Computed values

| compound | space group | case | method | calculated E_gap [eV] | measured |
|---|---|---|---|---|---|
| zinc blende BeSe | - | - | HSEsol | 3.38 | band gap 4.0 eV |
| Cs2Pt3Po4 | C2/m | - | DFT-HSE06 | 1.05 | - |
| fluorite-type SrCl2 | Fm-3m | - | r²SCAN+D3(BJ) | 5.99 | band gap 7.5 eV |
| RbGeBr3 | Pna2_1 | - | DD-r²SCANH with spin-orbit coupling | 3.30 | RbGeBr3 (perovskite): band gap 2.74 eV |
| Cs3AgF6 | I4/mmm | - | DFT-HSE06 | 2.05 | - |
| bulk Janus 3R-MoSSe | - | - | LDA (VWN) | 0.60 | MoSSe (Janus 1H monolayer, P3m1): optical gap 1.75 eV (monolayer, 77 K, photoluminescence) |
| W3Mo2 | I4/mmm | - | DFT-r2SCAN | 0.00 | - |
| YOS | I4/mmm | - | r²SCAN+rVV10 | 2.25 | - |
| Na2MgO2 | Pnma | - | DFT-HSE06 | 3.75 | - |
| K4NaBi2 | R-3m | - | DFT-HSE06 | 0.00 | - |
| CuNi2Si | Fm-3m | - | LDA (VWN) | 0.00 | - |
| BiF3 | P6_3/mmc | - | G0W0 with spin-orbit coupling | 6.70 | - |
| RbSiH3 | R3m | - | DFT-HSE06 | 3.43 | - |
| hexagonal La2O2S | - | biaxially strained by +4.5% in the (0001) plane, cell otherwise fixed | HSE06@PBE | 4.41 | - |
| AgI | R3m | - | DFT-HSE06 | 2.02 | AgI (phase not stated): band gap 2.8 eV (298 K) |
| RuPtAgTa | F-43m | - | DFT-PBEsol | 0.00 | - |